Simulation summary

Formula & Space group & System & Theory & Remark & Result & observed \\
\hline
Sn$_5$Mg & No. 189 & [0001] axis strained uniaxially by +2.25% & PET-MAD-S 1.6 (machine-learned potential) & - & frequency of the lowest Γ-point optical mode (negative values denote imaginary frequencies) -35.01 cm⁻¹ & - \\
Nb$_2$Zr$_2$CB$_3$ & No. 65 & - & HSE06 & - & electronic DOS in a window of about ±0.2 eV centered on the Fermi energy 0.217 states/eV per atom & - \\
Zn$_2$SiTe$_4$ & No. 82 & temperature: 600, bands: hse06, carriers: electrons, doping: 19 & r2SCAN's bands fitted to HSE06's (with spin-orbit coupling) & - & energy gap E$_g$ of the band structure used, at the HSE06+SOC level 1.43 eV & - \\
Mg4CdO5 & I4/m & - & PBEsol & - & bulk modulus B$_0$ 155 GPa & - \\
Sc$_5$Si$_2$Te$_2$(110) slab & No. 64 & film 12.9 angstroms in thickness & HSE06 & - & electronic DOS in a window of about ±0.2 eV centered on the Fermi energy 0.677 states/eV per atom & - \\
AlLi$_3$SiO$_5$ & No. 33 & - & r²SCAN & - & stiffness matrix element C$_{11}$ 175 GPa; stiffness matrix element C$_{12}$ 60.7 GPa; stiffness matrix element C$_{13}$ 50.6 GPa; stiffness matrix element C$_{22}$ 146 GPa; stiffness matrix element C$_{23}$ 49.6 GPa; stiffness matrix element C$_{33}$ 171 GPa & - \\
C$_3$H$_3$CsN$_2$O$_3$S & No. 14 & - & r2SCAN+rVV10 and r2SCAN & - & α$_h$ 24.4; average LO phonon energy 27 meV & - \\
GdRbTeSe & No. 160 & - & r2SCAN+rVV10 & - & normalized first moment of the occupied Te 5s projected density of states about the VBM -9.81 eV; electron occupation of the 5p subshell per tellurium atom 4.8; normalized first moment of the occupied Te 5p projected density of states about the VBM -1.40 eV; electron occupation of the 4p subshell per selenium atom 4.9; normalized first moment of the occupied Se 4p projected density of states about the VBM -2.07 eV & - \\
Na$_2$ScNpTe$_4$ & P2/m, No. 10 & - & r2SCAN+rVV10 & - & magnitude of the spin contribution to the neptunium magnetic moment in the presence of SOC 3.64 Bohr magnetons & - \\
CaB$_2$SnO$_6$ & No. 167 & - & HISS+SOC & - & V/N 11.0 Å^3/atom & CaB2SnO6 (R-3): volume = 10.96 Å³/atom (diffraction) \\
VRu3Si2 & P4/mmm & - & r²SCAN & - & reflectivity (450 nm) 53 %; reflectivity (550 nm) 49 %; reflectivity (633 nm) 49 %; reflectivity (650 nm) 49 % & - \\
SrGeP$_2$ & No. 122 & - & r²SCAN & - & electron occupation of the 4s subshell per germanium atom 1.2; normalized first moment of the occupied Ge 4s projected density of states about the VBM -10.38 eV; electron occupation of the 4p subshell per germanium atom 2.5; electron occupation of the 3p subshell per phosphorus atom 4.1; normalized first moment of the occupied P 3p projected density of states about the VBM -2.77 eV & - \\
Co(VO)$_2$(PO$_4$)$_2$·4H$_2$O & No. 2 & 300 K & r2SCAN+U & - & lattice thermal conductivity along the c axis within a single 100 nm grain 2.8 W/mK & - \\
Cd$_3$HgTe$_2$Se$_2$ & No. 31 & - & HSE06 & - & calculated electronic band gap 1.01 eV & - \\
Ca$_5$Si$_2$N$_6$ & No. 12 & O atom occupying a N lattice site, Wyckoff site 8j, x = 0.24, y = 0.15, z = 0.86, optimal growth conditions for forming the defect & r2SCAN with HSE06 band edges & - & formation energy at the VBM for charge state +1 -1.26 eV; formation energy at the VBM for charge state -1 5.82 eV & - \\
Ga$_5$Rh$_3$ & No. 2 & - & r²SCAN & metallic, and in good metals electrons carry most of the heat & bulk modulus divided by modulus of rigidity 2.44; longitudinal speed of sound 5.09 km s⁻¹; sound velocity v$_T$ (shear mode) 2.62 km s⁻¹; mean sound velocity v$_m$ 2.93 km s⁻¹; θ$_D$ 354 K; κ$_{min}$ 0.95 W/mK & - \\
Y$_6$Ca$_2$BaO$_{12}$ & No. 174 & - & r²SCAN & - & formation energy from the elements -3.61 eV atom⁻¹ & - \\
SnInRhSr & No. 160 & - & r²SCAN & - & bare Drude plasma energy 4.65 eV; lowest bare plasma energy over all polarisations 3.93 eV; first (lowest) plasmon energy 11.61 eV; plasmonic quality factor −ε$_1$/ε$_2$ at 633 nm 0.33; solar absorptance of an opaque sample 45 %; daylight transmission at 10 nm thickness 38 % & - \\
yttrium oxyorthogermanate & No. 15 & neutral Ge vacancy defect, Ge-rich chemical potentials & r²SCAN & - & total moment difference (final − initial) 0.0 Bohr magnetons & - \\
melilite-type CoSr$_2$Ge$_2$O$_7$ & - & - & r2SCAN+U & - & c$_v$ at 298 K 0.471 J/g·K & - \\
Zn$_2$YCsTe$_4$(01$\bar{1}$2) slab & No. 164 & - & r2SCAN+rVV10 & - & semilocal ionisation potential IP = E$_{vac}$ − E$_V$ 4.34 eV; CBM depth below vacuum (semi-local functional) 3.12 eV & - \\
zinc-blende InP & F-43m & Ce on In's site & r2SCAN+rVV10 with HSE06 band edges & - & ZPL position for electron capture by a center of charge +1 1.16 eV; Franck-Condon shift d$_{FC}$ for capture of an electron by a center of charge +1 0.14 eV; mean phonon energy E$_{ph}$ for capture of an electron by the +1 charge state 34 meV; classical barrier for nonradiative electron capture in the +1 charge state 1.79 eV; emission peak energy for radiative electron capture in charge state +1 1.02 eV; emission FWHM at 300 K for electron capture in charge state +1 0.22 eV & - \\
ZnCaGe & No. 194 & - & optB88-vdW & - & V/N 21.8 Å^3/atom & - \\
Cu2Ga2TeS3 & C2 & - & r²SCAN & signs depend on the cell's orientation & piezo constant e34 -0.02 C m⁻²; piezo constant e36 0.02 C m⁻² & - \\